{"formula": "CoLi₂O₂", "sg": "Immm", "xc": "r²SCAN", "net magnetization [μB/atom]": 0.00}
{"formula": "Cs4AuTlSn3", "sg": "Cc", "xc": "HSE", "calculated band gap E_g [eV]": 0.84}
{"formula": "NbV2B6", "sg": "R-3m", "xc": "MS2", "remark": "doubtful: it includes the strain energy of another functional's geometry", "formation energy [eV/atom]": -0.67}
{"formula": "Mg3ZrN2", "sg": "P-3m1", "xc": "r²SCAN", "intrinsic resistivity at 300 K [μΩ cm]": 11.8}
{"formula": "Fr2CoO3", "sg": "Cmcm", "xc": "r2SCAN+U", "largest site-resolved magnetic moment [μ_B]": 2.84, "saturation magnetisation μ_0M_s [T]": 0.00, "ferromagnetic stabilization energy relative to the lowest competing magnetic order [meV per magnetic atom]": -289}
{"formula": "Fe₂CoNaKO₅", "sg": "P2₁", "xc": "r²SCAN", "net magnetization [μB/atom]": 0.00}
{"formula": "Bi₃HfRb₃", "sg": "Cm", "xc": "GGA-PBE", "V/N [Å³/atom]": 43.7}
{"formula": "NaCrPO4", "sg": "Fdd2", "xc": "r2SCAN+U", "net magnetization [μB/atom]": 0.00}
{"formula": "ZnBeS₂", "sg": "P3m1", "case": "+2% uniaxial strain along [0001]", "xc": "PET-OMAD-S (machine-learned potential)", "elastic strain energy [meV atom⁻¹]": 3.529, "uniaxial stress (+ tensile, − compressive) [GPa]": 3.325}
{"formula": "Rb", "sg": "Im3̄m", "case": "at 3 GPa", "xc": "GGA-PBEsol", "V/N [Å³/atom]": 55.0, "experimental value": "Rb (Im-3m) at ambient pressure: volume = 88.23 Å³/atom (77 K, diffraction)"}
{"formula": "AlB2-type ZrB₂", "case": "at 2.5 GPa", "xc": "GGA-PBEsol", "DOS near E_F (about ±0.2 eV) [states/eV per atom]": 0.097, "free-carrier plasma energy averaged over all directions [eV]": 4.494, "intraband plasma frequency ω_p (E ∥ ab) [eV]": 4.566, "ħω_p,c [eV]": 4.345, "orientation-averaged ρλ product [10⁻¹⁶ Ω m²]": 22.56, "ρ_0λ within the basal plane [10⁻¹⁶ Ω m²]": 21.84}
{"formula": "zinc-blende ZnS", "xc": "r2SCAN, quasi-harmonic to first order", "mean linear thermal expansion coefficient at room temperature from r2SCAN [ppm/K]": 7.2, "mean linear CTE (300–1000 K, r2SCAN) [ppm/K]": 8.1, "thermodynamic Gruneisen parameter γ_th at room temperature from the r2SCAN meta-GGA": 0.88, "(∂P/∂T)_V at room temperature (r2SCAN) [MPa/K]": 1.67, "experimental value": "linear thermal expansion coefficient = 6.6 10⁻⁶/K (zinc blende, 298 K), Grüneisen parameter = -0.14 (zincblende, low-temperature limit, from thermal expansion)"}